| Compound | Symmetry | Case | experiment | Theory | Remark | Result |
|---|---|---|---|---|---|---|
| rhombohedral Zr2Te3 | R-3, #148 | - | - | r²SCAN+rVV10 | - | bulk resistivity times mean free path along the axis where the product is largest 240 ×10⁻¹⁶ Ω m² |
| YC | Cmcm | on the lattice of YB | - | HSE03 | - | density of electronic states g(E) within roughly 0.2 eV on either side of the Fermi level 0.457 states/eV per atom; mean Fermi velocity ⟨v_F⟩ 4.923 10⁵ m/s |
| Mn2BiTe | P-6m2 | - | - | r2SCAN meta-GGA | - | Mn 3d orbital occupancy per atom 5.5; Mn 3d-band center vs. E_F (occupied states) -3.58 eV; Bi 6s orbital occupancy per atom 1.9; Bi 6s-band center vs. E_F (occupied states) -10.99 eV; Bi 6p orbital occupancy per atom 3.9; Bi 6p-band center vs. E_F (occupied states) -2.57 eV |
| SmF3 | Pnma | - | - | r2SCAN meta-GGA | - | one-dimensional r.m.s. amplitude of vibration of samarium atoms at 0 K 0.030 Å; one-dimensional r.m.s. amplitude of vibration of fluorine atoms at 0 K 0.060 Å |
| monoclinic Ge3Se4 | P2_1/m, #11 | - | - | r²SCAN+rVV10 | - | mass density 5.02 g/cm3; cohesive energy per atom 3.49 eV/atom; DOS at E_F 0.037 per eV per atom |
| trigonal SrGeTeO6 | P312, #149 | - | - | r²SCAN shifted to the HSE06 gap | - | ordinary refractive index at 589 nm 1.82; refractive index n_c at 589 nm 1.77 |
| orthorhombic K2FeF5 | Pnma, #62 | - | K2FeF5 (orthorhombic, Pn2_1a, Pna21): density = 3.16 g/cm³ (measured density) | r²SCAN+U | - | formation energy relative to the convex hull 0.0 meV per atom; mass density 3.18 g/cm3 |
| cubic MgHfPtZn | F-43m, #216 | (001) biaxial strain, ε = +0.75% | - | r2SCAN meta-GGA | - | mass density 11.35 g/cm3; mean nearest-neighbour distance 2.803 Å; minimum distance from Hf to its nearest neighbors 2.803 Å; longest Hf bond length in the first coordination shell 2.803 Å; relative change in the (001) interplanar spacing -1.066 % |
| inverse spinel nickel ferrite | Imma, #74 | - | - | BEEF-vdW | in the model cell's axes, which needn't be the real crystal's | stiffness matrix element C11 260 GPa; stiffness matrix element C12 107 GPa; stiffness matrix element C13 124 GPa; stiffness matrix element C33 232 GPa; stiffness matrix element C44 67.1 GPa; stiffness matrix element C66 51.5 GPa |
| kesterite CZTSe | I-4, #82 | uniaxially strained by -1% along [100] | unstrained Cu2ZnSnSe4 (I-42m): volume = 22.93 Å³/atom (diffraction) | PET-OMat-S (machine-learned potential) | - | volume per atom 23.8 Å3/atom |
| orthorhombic CaCu2O3 | Pmmn, #59 | - | ordered moment = 0.2 μB (for Cu) | HSE06 hybrid DFT | - | maximum magnitude of the atomic-sphere moment μ(Cu) 0.67 μB |
| orthorhombic CaGdNi2Al4 | Amm2, #38 | - | - | r2SCAN meta-GGA | - | local magnetic moment on Gd 7.13 μB |
| cubic Sr21In8Pb7 | Fm-3m, #225 | - | - | r2SCAN meta-GGA | - | zz component of the In electric-field-gradient tensor in its principal axis system -5.35 ×10²¹ V/m²; In-site field-gradient asymmetry parameter 0.00; absolute value of the nuclear quadrupole coupling constant of indium 99.8 MHz; highest pure quadrupole resonance frequency of indium 16.6 MHz |
| orthorhombic PdSe2 (palladium diselenide) | Pbcn, #60 | - | - | r2SCAN meta-GGA | - | real dielectric function ε_1(633 nm) -3.4; optical dielectric constant (imaginary part, 633 nm) 14 |
| ullmannite-type IrSbSe | P2_13, #198 | electron carriers | - | HSE06 with spin–orbit coupling | - | maximum power factor divided by relaxation time at 300 K 23 ×10¹⁰ W/(m K² s); maximum power factor divided by relaxation time at 600 K 60 ×10¹⁰ W/(m K² s); maximum power factor divided by relaxation time at 900 K 85 ×10¹⁰ W/(m K² s) |
| tetragonal Mg2NbRh3 | P4/mmm, #123 | - | - | r2SCAN meta-GGA | - | distance between the nearest magnesium and rhodium atoms 2.66 Å; distance between the nearest niobium and rhodium atoms 2.67 Å |
| monoclinic Ce5CmP6 | C2/m, #12 | - | - | r²SCAN+rVV10 | - | formation energy per atom -1.72 eV/atom |
| monoclinic GeO2 (germanium dioxide) | C2, #5 | - | - | r2SCAN meta-GGA | signs depend on the cell's orientation | r43^ion -0.45 pm/V; r32^ion -0.34 pm/V; r22^ion 0.33 pm/V; r61^ion 0.43 pm/V; r41^ion 0.21 pm/V; r12^ion 0.11 pm/V |
| trigonal Ba3Hf2PbO9 | P-3m1, #164 | - | - | DFT (PBEsol) | without LO-TO splitting | highest optical phonon frequency at Γ 783 cm-1 |
| tetragonal ScHfCN(001) surface | P4/nmm, #129 | - | - | r2SCAN meta-GGA | - | electron work function 3.07 eV |
| monoclinic Ga2AlB2As5(010) surface | Cm, #8 | 7.4 Å thick film | - | r2SCAN meta-GGA | - | surface formation energy 0.75 J m⁻² |
| wurtzite aluminum nitride | - | oxygen-nitrogen pair (O_N–N_i) | - | r2SCAN meta-GGA | the host may rearrange around O_N–N_i(+1) | association energy (O_N^{•} + N_i^{×} ⇌ (O_N-N_i)^{•}, positive means attraction) 0.30 eV |
| trigonal SrPdTeO6(11-22) surface | P312, #149 | O termination above 2 O, from the bulk band edges | - | r2SCAN meta-GGA | - | surface IP 6.85 eV |
| hexagonal La4FeOS6 | P6_3mc, #186 | - | - | r2SCAN meta-GGA | - | μ_0M_s 0.18 T |
| monoclinic Cd4AlPTe4 | P2_1, #4 | - | - | r²SCAN+rVV10 | - | mass density 5.44 g/cm3; ΔE vs. competing phases 59 meV per atom; cohesive energy per atom 2.76 eV/atom |
| Pr2Ni2Cd | P4/mbm | (110) surface, ending in half a plane of Cd over Pr | - | r2SCAN meta-GGA | - | average surface stress (f_xx + f_yy)/2 (positive in tension) 0.4 N/m |
| Ag3Hg2In3Te8 | P-4 | electrons | - | HSE06 with spin–orbit coupling | - | maximum power factor divided by relaxation time at 300 K 0.91 ×10¹⁰ W/(m K² s); maximum power factor divided by relaxation time at 600 K 3.6 ×10¹⁰ W/(m K² s); maximum power factor divided by relaxation time at 900 K 8.2 ×10¹⁰ W/(m K² s) |
| Zn2TeSe | P-4m2 | - | - | r²SCAN with spin–orbit coupling | - | Seebeck coefficient along a at zero doping and T = 900 K -413 μV/K; Seebeck coefficient along c at zero doping and T = 900 K -494 μV/K |
| tetragonal Nb3Pd2 | I4/mmm, #139 | - | - | r2SCAN meta-GGA | - | Nb 4d orbital occupancy per atom 4.2; Nb 4d-band center vs. E_F (occupied states) -2.06 eV; Pd 4d orbital occupancy per atom 9.1; Pd 4d-band center vs. E_F (occupied states) -3.67 eV |
| BaAuBiSe3 | P21/m | (001) surface, 9.1 Å film | - | DFT (PBEsol) | - | mean nearest-neighbour distance 2.787 Å; film thickness measured between the outermost atomic centers 6.866 Å; separation of the closest pair of atoms 2.557 Å |
| trigonal Cd3SSe2 | P31m, #157 | - | - | r2SCAN meta-GGA | - | mass density 5.275 g/cm3; mean nearest-neighbour distance 2.592 Å; lattice parameter along the a axis 7.413 Å; lattice constant c 6.976 Å; mean distance between the cadmium site and the 4 closest atoms 2.620 Å |
| orthorhombic Bi2Se2S | Pnma, #62 | - | - | r²SCAN+rVV10 | - | shear modulus μ 15 GPa; modulus of elasticity in tension 40 GPa |